Computed values

formula; space group; observed; method; 300 K volume [Å^3/atom]; mass density at 300 K [g/cm^3]; static bulk modulus [GPa]; bulk modulus B at 0 K [GPa]; bulk modulus B at 300 K [GPa]; heat capacity C_p at 300 K [J/(mol K)]
orthorhombic germanium diselenide (GeSe2); Fdd2; "GeSe2 (orthorhombic): density = 4.345 g/cm³; GeSe2 (phase not stated): heat capacity = 71.7 J/(mol K) (298.15 K, adiabatic calorimetry)"; r2SCAN+rVV10; 29.49; 4.33; 20; 20; 18; 70.5
trigonal Sr3Ga3SbSi2O14; P321; -; r²SCAN; 13.29; 4.75; 110; 108; 106; 419
spinel CoRh2S4; -; -; r²SCAN; 17.04; 5.47; 106; 104; 103; 154.0
χ-WCo3; -; volume = 11.69 Å³/atom (diffraction); r²SCAN; 11.61; 12.90; 248; 243; 238; 94.4
Ba3MnNb2O9; P-3m1; volume = 13.93 Å³/atom (diffraction), density = 6.337 g/cm³ (perovskite, theoretical density from lattice constants); r2SCAN+U; 14.24; 6.19; 142; 139; 135; 315
purple plague (AuAl2); -; volume = 18.00 Å³/atom (diffraction), density = 7.5 g/cm³ (C1); r²SCAN; 18.29; 7.59; 118; 116; 113; 70.2
rock salt titanium carbide (TiC); -; volume = 10.13 Å³/atom (diffraction), density = 4.93 g/cm³ (face-centred cubic, 298 K), bulk modulus = 242 GPa (NaCl structure, from elastic constants), heat capacity = 33 J/(mol K); r²SCAN; 10.23; 4.86; 262; 256; 254; 34.6
cubic molybdenum (Mo); Im-3m; volume = 15.59 Å³/atom (diffraction), density = 10.2 g/cm³ (bcc, 298 K), bulk modulus = 261 GPa (bcc), heat capacity = 24.1 J/(mol K) (solid); r²SCAN; 15.72; 10.13; 272; 270; 267; 23.8
tetragonal Hf2Ge; I4/mcm; -; r²SCAN; 19.34; 12.30; 141; 140; 137; 72.9
Zr3Al4C6; R-3m; Zr3Al4C6 (R3m): volume = 11.97 Å³/atom (diffraction); r²SCAN; 12.31; 4.71; 199; 194; 192; 234
InGa7N8; Cm; -; r²SCAN; 11.96; 6.20; 187; 182; 181; 288
hexagonal Mn5Ge3; P63/mcm; -; r²SCAN; 14.27; 7.17; 100; 95; 87; 194.4
ZrCuGe2; P4/nmm; -; r²SCAN; 16.68; 7.47; 125; 124; 120; 97.2
AlB2-type HfB2; P6/mmm; volume = 9.90 Å³/atom (diffraction), density = 11.2 g/cm³ (AlB2 type, X-ray density), bulk modulus = 282 GPa (powder, radial X-ray diffraction under pressure), heat capacity = 49.45 J/(mol K) (AlB2 type); r²SCAN; 9.98; 11.10; 255; 249; 247; 48.9
HfZrO4; P-4m2; -; r²SCAN; 11.35; 8.14; 188; 182; 176; 116.4
tetragonal MgPt5As; P4/mmm; -; r²SCAN; 16.02; 15.91; 201; 198; 193; 171.5
cubic Zn4B6O12S; I-43m; volume = 9.67 Å³/atom (40 K, diffraction); r²SCAN; 9.73; 4.08; 192; 186; 185; 331
tetragonal yttrium pyrogermanate (Y2Ge2O7); -; volume = 13.01 Å³/atom (295 K, diffraction); r²SCAN; 13.19; 4.98; 148; 145; 144; 207
4H-Ge; P63/mmc; "Ge (Fd-3m): volume = 22.63 Å³/atom (diffraction); Ge (diamond cubic, Fd-3m): heat capacity = 22.2 J/(mol K) (293 K); Ge (diamond, Fd-3m): density = 5.32 g/cm³ (298 K), bulk modulus = 77.2 GPa (298 K)"; r²SCAN; 22.98; 5.25; 71; 70; 69; 23.2
ferroelectric lithium tantalate (LiTaO3); -; volume = 10.57 Å³/atom (293 K, diffraction), density = 7450 kg/m³ (single crystal, trigonal 3m), bulk modulus = 124.6 GPa (single crystal, 298 K, constant E, Reuss value from measured single-crystal elastic constants), heat capacity = 102 J/(mol K) (single crystal); r²SCAN; 10.68; 7.33; 133; 126; 123; 96.5
LaGeBO5; P31; volume = 12.23 Å³/atom (diffraction); r²SCAN; 12.30; 5.10; 142; 139; 138; 134.4
Mg3Mo2Al18; Fd-3m; -; r²SCAN; 17.03; 3.18; 98; 96; 93; 529
delafossite AgRhO2; -; -; r²SCAN; 12.87; 7.83; 160; 156; 154; 77.6
orthorhombic CaZn; Cmcm; density = 3.23 g/cm³ (CrB type, X-ray density, X-ray diffraction); r²SCAN; 26.66; 3.28; 34; 33; 32; 50.6